rhombohedral CdSiF6 (R-3, #148), +1% biaxial strain in the (10-10) plane by HSE06 hybrid DFT => theoretical minimum direct band gap 7.561 eV, strain energy 0.512 meV atom⁻¹, avg. in-plane stress (+ = tension) 0.615 GPa
orthorhombic BN (Fmm2, #42) by HSE06 hybrid DFT => theoretical minimum direct band gap 5.892 eV; vs measured: BN (hexagonal (layered), P63/mmc): smallest direct gap = 6.42 eV (film, 300 K, photocurrent excitation spectroscopy)
monoclinic In2S3 (C2/m, #12) by r2SCAN0 => theoretical minimum direct band gap 2.785 eV; vs measured: In2S3 (β, I41/amd): smallest direct gap = 2.0 eV (300 K, optical)
Pb3S2Se (I4/mmm), at 1 GPa by HSE06 hybrid DFT => theoretical minimum direct band gap 0.744 eV
tetragonal Rb2NaLiS2 (P-4m2, #115), on the lattice of K2NaLiS2 by DD-PBE0 => theoretical minimum direct band gap 5.030 eV
Ti2Ni2AlBi (I-42d) by HSE06 hybrid DFT => theoretical minimum direct band gap 0.681 eV, directionally averaged hole effective mass (harmonic mean) 1.035 m_0
trigonal Sb5AlN3P3 (P3m1, #156) by HSE06 hybrid DFT => theoretical minimum direct band gap 0.973 eV, directionally averaged hole effective mass (harmonic mean) 0.663 m_0
tetragonal Ga4AlP5 (I-4m2, #119), at 3 GPa by DD-r2SCANH => theoretical minimum direct band gap 2.291 eV, 50th-percentile optical transition energy 5.596 eV
monoclinic C4H4N6O5 (P21/c, #14) by HSE06+D3 => theoretical minimum direct band gap 2.622 eV
cubic Na3SeO4H (P-43m, #215) by HSE06 hybrid DFT => theoretical minimum direct band gap 4.207 eV
orthorhombic AgAuCuVTe4 (P222, #16) by DFT-LDA => theoretical minimum direct band gap 0.572 eV
orthorhombic perovskite BiInO3 (Pna21, #33), +2.4% biaxial strain in the (001) plane, other dimensions held by HSE06 hybrid DFT => theoretical minimum direct band gap 4.134 eV